Computed values

Cr2B3 (space group No. 63) by r²SCAN -> formation energy -0.4 eV per atom
Co3Ni (space group Pm-3m), u: 7.6, double counting: fixed, bands: r2scan, kelvin: 600 by r2SCAN+DMFT at 600 K with U = 7.6 eV and a fixed double counting -> magnetic ions' share of the states at the poorer edge of the gap by DMFT, taken as 0 if there is no gap or a wide band sets it 0.00 %
C6H8CuIN2 (space group No. 14) by r2SCAN+rVV10 -> energy above hull 181 meV/atom, cohesive energy 4.54 eV/atom, density 2.47 g/cm³, formation energy with spin-orbit coupling -0.083 eV/atom
Ge2SnF8 (space group No. 12) by rSCAN (remark: doubtful: it includes the strain energy of another functional's geometry) -> formation energy -2.4 eV per atom
Cr6SnGe (space group No. 187), superlattice period 1 + 1 by MGGAC -> density of states within about 0.4 eV of the Fermi level 0.892 states/eV per atom
Rb2H2Se (space group No. 15) by LDA -> formation energy -0.8 eV per atom
Cmcm Nb2B3(010) on Fm-3m PbSe(110) by r2SCAN+rVV10 with HSE06 band edges (remark: this method failed a lab check: a barrier's change between two metals on one substrate) -> hole barrier 0.518 eV
InS (space group Pnnm) by r²SCAN -> volume 25 Å³ per atom; vs expt.: volume 23.29 Å³/atom (diffraction)
NaTlCaCl4 (space group No. 74) by r2SCAN+rVV10 -> field gradient Vzz (Ca) 1.75 ×10²¹ V/m², field gradient's asymmetry (Ca) 0.59, quadrupole coupling size (Ca) 1.72 MHz, highest NQR line (Ca) 0.356 MHz
Ca3Ga3Si (space group No. 12) by r²SCAN -> calculated band gap 0.0 eV
K2NiF4-type Ca2SiO4, electrons as charge carriers by HSE06 with spin–orbit coupling -> Seebeck coefficient at 600 K (doping 1e+18 per cm³) -519 μV/K, Seebeck coefficient at 600 K (doping 1e+19 per cm³) -322 μV/K, Seebeck coefficient at 600 K (doping 1e+20 per cm³) -143 μV/K
SiS2 (space group No. 14) by HSE06 -> electronic permittivity 4.24, refractive index 2.06, birefringence 0.255, reflectance below the gap 0.120, electronic polarisability 8.52 Å³ per formula unit